Laboratory data

## SrTaO2N (I4/mcm)
Experimental results
static permittivity: 80

## BaCO3 (Pnma, powder)
Experimental results
static permittivity: 7.01

## LaGaO3 (Pnma)
Experimental results
static permittivity: 26